DFT results

With r2SCAN with HSE06 band edges, we obtain for substitutional lanthanum on the barium site in Ba2InNbO6 in Fm-3m, no. 225 (remark: further charges may be stable) a N_unpaired (q = +1) of 0.00 and a N_unpaired (q = 0) of 1. Calculations on W on Re's site in Li5ReO6 in C2/m with r2SCAN with HSE06 band edges yield an E_ZPL (electron capture, initial charge 0) of 2.42 eV, a relaxation energy E_rel (electron capture, initial charge 0) of 1.31 eV, a mean phonon energy ħω for electron capture at q = 0 of 59 meV, a Huang–Rhys factor (lower bound) for electron capture in the 0 charge state of 22.3, a classical activation energy for non-radiative electron capture by a centre of charge 0 of 0.23 eV and a photoluminescence peak energy for radiative recombination of a conduction-band electron with the defect in charge state 0 of 1.11 eV. Calculations on GdNi2P2 in I4/mmm, no. 139 with r²SCAN (remark: metallic, and in good metals electrons carry most of the heat) yield a PBEsol Wiedemann-Franz electronic thermal conductivity κel at room temperature of 39 W m⁻¹ K⁻¹, a ratio of bulk to shear moduli (K/G) of 1.66, a P-wave velocity VP of 5.88 km s⁻¹, a transverse speed of sound of 3.40 km s⁻¹, a mean sound velocity vm of 3.77 km s⁻¹, a characteristic Debye temperature Θ of 465 K and a minimal lattice thermal conductivity (k_min) of 1.2 W m⁻¹ K⁻¹. Calculations on C10H8BrNO2 in P-1, no. 2 with r2SCAN+rVV10 yield an electron DOS mass mde of 6.2 m_e, a Nc at room temperature of 3.8e+20 cm^-3, an energy separation to the next conduction band of 0.01 eV, a hole effective mass mh* of 1.9 m_e, a mh* (DOS) of 1.8 m_e and a valence band effective density of states Nv at room temperature of 6.1e+19 cm^-3. With r2SCAN+U, we obtain for Sr2Fe2O5 in Fmmm, no. 69 a B0 of 122 GPa. Calculations on In(101) deposited on KMgF3(110) with r2SCAN+rVV10 (remark: this method failed a lab check: a work of adhesion's change between two substrates) yield a work of separation of 0.34 J m⁻², an adhesion work (no more than twice the surface energy of the metal) of 0.34 J m⁻² and a wetting angle θ of 110 degrees. Calculations on Rb3V2Cl9 in P63/mmc, no. 194 with r2SCAN+U+rVV10 shifted to the HSE06 gap yield a calculated absorption threshold measured from the band-gap energy of 0.31 eV, an E_onset (direct absorption, α = 10/μm) of 4.16 eV, an optical absorption coefficient for vertical transitions at a wavelength of 589 nm of 0.00 per μm and a η_max of an ideal 0.5 μm thick solar cell (direct transitions only) of 6.5 %. With r²SCAN, we obtain for Ni3Pd in I4/mmm, no. 139 a shear modulus of elasticity of 80 GPa. With r2SCAN's bands fitted to HSE06's (with spin-orbit coupling), we obtain for CaSn2N2 in R-3m, no. 166 (temperature: 600, bands: hse06, carriers: holes, doping: 19) a HSE06 band gap of the underlying bands, including spin–orbit coupling of 2.07 eV. Calculations on Li2VO2(PO4) in Pna21, no. 33 with r²SCAN yield a low-frequency dielectric constant of 8.4. With r2SCAN+rVV10, we obtain for Cs2K3AuP2 in P63/mmc, no. 194 an electron band mass of 0.39 m_e. With r²SCAN, we obtain for Co7Al in Im-3m, no. 229 a calculated bandgap energy of 0.00 eV. With r²SCAN, we obtain for SrDy2O4 in Pnma, no. 62 (T = 300 K) a cubic anharmonic force as a percentage of the harmonic force at classical thermal displacements of 15, a percent of heat-carrying phonon scattering due to four-phonon processes of 9 and a percentage contribution of tunneling to thermal conductivity of 9. With mBEEF, we obtain for Y2Si in R-3m a N(E) within ~0.2 eV of EF of 0.780 states/eV per atom and an average vF of 2.607 10⁵ m/s. Calculations on MnCoGa2 in I4/mmm, no. 139 with PBEsol+DMFT yield a maximum PM-phase persistent d-shell moment of 2.597 Bohr magnetons and a largest instantaneous d-shell moment m_inst of 2.951 Bohr magnetons. Calculations on O on F's site in Sr6Al7O16F in I-42d with r2SCAN with HSE06 band edges (remark: further charges may be stable) yield an acceptor level (0/-) above Ev of 3.14 eV and an acceptor level (0/-) below Ec of 2.12 eV. With rev-vdW-DF2, we obtain for substitutional lead on the indium site (site 4 of 6) in ordered InP0.5Sb0.5 in Pm, no. 6 (site fraction 1/12) a substitution energy E_sub of 0.97 eV. With r²SCAN, we obtain for W3Rh5 in Cmmm, no. 65 a DOS at EF of 0.79 per eV per atom. Calculations on Lu4B3C4 in P-1, no. 2 with r²SCAN yield a volume-normalized absorption cross section of a small nanosphere in water (400–700 nm) of 15 μm²/μm³ and a volume-normalized absorption cross section of a small nanosphere in water (700–1350 nm) of 12 μm²/μm³. Calculations on PtAl in P4/nmm, no. 129 with HSE yield a calculated bandgap energy of 0.00 eV. In experiments on PtAl (cubic chiral B20 (FeSi type), P213), the band gap is 0 eV (metallic, no gap). With r²SCAN, we obtain for BaPbGa2Al2Se8 in P422 a maximum phonon frequency at Γ (simulation cell) of 396.2 cm⁻¹ and a mixing energy relative to PbGaAlSe4 and BaGaAlSe4 in the P4/nbm structure of 3.805 meV atom⁻¹. Calculations on substitutional fluorine on the selenium site in HgZn2Se3 in Cc, no. 9 (4a site at x = 0.14, y = 0.09, z = 0.4, growth conditions giving the lowest defect formation energy) with r2SCAN+rVV10 with HSE06 band edges yield a defect formation energy of the +1 charge state for EF at the valence band edge of 0.23 eV, a defect formation energy of the 0 charge state for EF at the valence band edge of 1.60 eV and a defect formation energy of the -1 charge state for EF at the valence band edge of 2.25 eV. With r²SCAN, we obtain for Sr5RhAg in P21/m, no. 11 a Vzz at the Rh nucleus of -1.12 ×10²¹ V/m², an asymmetry parameter η of the Rh EFG tensor of 0.14, a Vzz at the Ag nucleus of -2.76 ×10²¹ V/m² and an asymmetry parameter η of the Ag EFG tensor of 0.08. Calculations on a fluorine vacancy in Ba3NF3 in P21/m, no. 11 (defect on 2e at 0.65, 0.25, 0.61, at the chemical potentials of the phases the host would decompose to) with r2SCAN with HSE06 band edges (remark: further charges may be stable) yield a defect formation energy of the +1 charge state for EF at the valence band edge of -0.90 eV, a defect formation energy of the 0 charge state for EF at the valence band edge of 0.42 eV and a defect formation energy of the -1 charge state for EF at the valence band edge of 3.24 eV. Calculations on NiRh4ZnAl2 in P4/mmm, no. 123 with r²SCAN yield a calculated bandgap energy of 0.00 eV. With r2SCAN shifted to the HSE06 gap + SOC, we obtain for Tl5I4Br in Immm a calculated absorption threshold measured from the band-gap energy of 0.02 eV, an E_onset (direct absorption, α = 10/μm) of 2.94 eV, an optical absorption coefficient for vertical transitions at a wavelength of 589 nm of 0.00 per μm and a η_max of an ideal 0.5 μm thick solar cell (direct transitions only) of 16.8 %. With r2SCAN+rVV10 shifted to the HSE06 gap, we obtain for C4H9N7 in P21/m a long-wavelength index of refraction of 1.66, a high-frequency relative permittivity of 2.74, an optical constant n at 589 nm of 1.68, a Δn (long-wavelength limit) of 0.247, a birefringence (λ = 589 nm) of 0.263 and a V-number of 48. With HISS, we obtain for GdVO4 in P4/nbm, no. 125 (under uniaxial strain of -1% in the [110] direction) a lowest ω_opt(Γ) (< 0 if imaginary) of 109.3 cm⁻¹. Calculations on amorphous Ge44Te29Se27 with r²SCAN (remark: a learned potential made the glass) yield a total dielectric constant (electronic + ionic) of 25.324. Calculations on Zr2CoAu in P4/mmm with r²SCAN yield an unscreened plasma frequency of 3.68 eV, a root-mean-square Fermi velocity of 3.44 ×10⁵ m/s, a figure of merit ρ0λ of 13.4 ×10⁻¹⁶ Ω m², a lowest plasma frequency ωp of 2.27 eV, a maximum plasma frequency of 4.21 eV and a ρλ along the most favorable axis of 10.4 ×10⁻¹⁶ Ω m². With r²SCAN, we obtain for KMg3In2 in Immm, no. 71 an occupation n_3p per K atom of 6.0, a K 3p-band center vs. EF (occupied states) of -15.07 eV, an occupation n_5s per In atom of 1.6, an In 5s-band center vs. EF (occupied states) of -5.26 eV, an occupation n_5p per In atom of 3.3 and an In 5p-band center vs. EF (occupied states) of -1.64 eV. Calculations on GdPtGe2 in Immm, no. 71 with r²SCAN yield a magnetization M of 0.00 μ_B/atom.